Computed values

Ba₂AgNbO₆ (space group Fm-3m) | HSE06 | maximum local moment m_max 0.81 μB | J_s 0.00 T | E(lowest non-FM order) − E(FM) -119 meV per magnetic atom
CuCl₂ (space group P2₁/c) | r2SCAN+U | maximum local moment m_max 0.54 μB | J_s 0.00 T | E(lowest non-FM order) − E(FM) -51.8 meV per magnetic atom; vs experiment: CuCl2 (C2/m): ordered moment 0.5 μB (for Cu, at 2 K, by neutron diffraction, on a powder)
MnGa₇(BF₄)₈ (space group P1) | r2SCAN (remark: the magnetic order is undecided) | maximum local moment m_max 4.34 μB | J_s 0.10 T | E(lowest non-FM order) − E(FM) 0.0 meV per magnetic atom
Sc₁₆MnCu₃₂Ga₁₅ (space group Im-3m) | r2SCAN | maximum local moment m_max 4.00 μB | J_s 0.00 T | spin polarization ratio at the Fermi energy (absolute value) 0.00 % | E(lowest non-FM order) − E(FM) -4 meV per magnetic atom
FeReF₇ (space group P-1) | r2SCAN+U+rVV10 | maximum local moment m_max 4.05 μB | J_s 0.00 T | E(lowest non-FM order) − E(FM) -96 meV per magnetic atom
6H-BaFeO₃ | r2SCAN | maximum local moment m_max 3.65 μB | J_s 0.62 T | spin polarization ratio at the Fermi energy (absolute value) 100 % | E(lowest non-FM order) − E(FM) 7 meV per magnetic atom; vs experiment: BaFeO3 (cubic perovskite, Pm-3m): saturation moment per atom 0.7 μB (powder, in a saturating field, magnetisation)
La₁₁Cr₄HfN₂₀ (space group P4) | r2SCAN (remark: the magnetic order is undecided) | maximum local moment m_max 0.20 μB | J_s 0.02 T | spin polarization ratio at the Fermi energy (absolute value) 73 % | E(lowest non-FM order) − E(FM) 1 meV per magnetic atom
Sr₂Rh₂Cu (space group Immm) | r2SCAN | maximum local moment m_max 0.48 μB | J_s 0.00 T | spin polarization ratio at the Fermi energy (absolute value) 0.00 % | E(lowest non-FM order) − E(FM) -7 meV per magnetic atom
Ba16CaMn7I48 (space group P-1) | r2SCAN+U+rVV10 (remark: the magnetic order is undecided) | maximum local moment m_max 4.61 μB | J_s 0.02 T | E(lowest non-FM order) − E(FM) -1 meV per magnetic atom
CuTiS₂ (space group Pm) | r2SCAN+rVV10 | maximum local moment m_max 0.78 μB | J_s 0.18 T | spin polarization ratio at the Fermi energy (absolute value) 99 % | E(lowest non-FM order) − E(FM) 8 meV per magnetic atom
Eu3Hf3Sb4 (space group Pmma) | r2SCAN (remark: the magnetic order is undecided) | maximum local moment m_max 6.93 μB | J_s 0.00 T | spin polarization ratio at the Fermi energy (absolute value) 0.00 % | E(lowest non-FM order) − E(FM) -2 meV per magnetic atom
FeTa3O6F6 (space group P21/c) | r2SCAN+U+rVV10 (remark: the magnetic order is undecided) | maximum local moment m_max 4.12 μB | J_s 0.00 T | E(lowest non-FM order) − E(FM) 0.0 meV per magnetic atom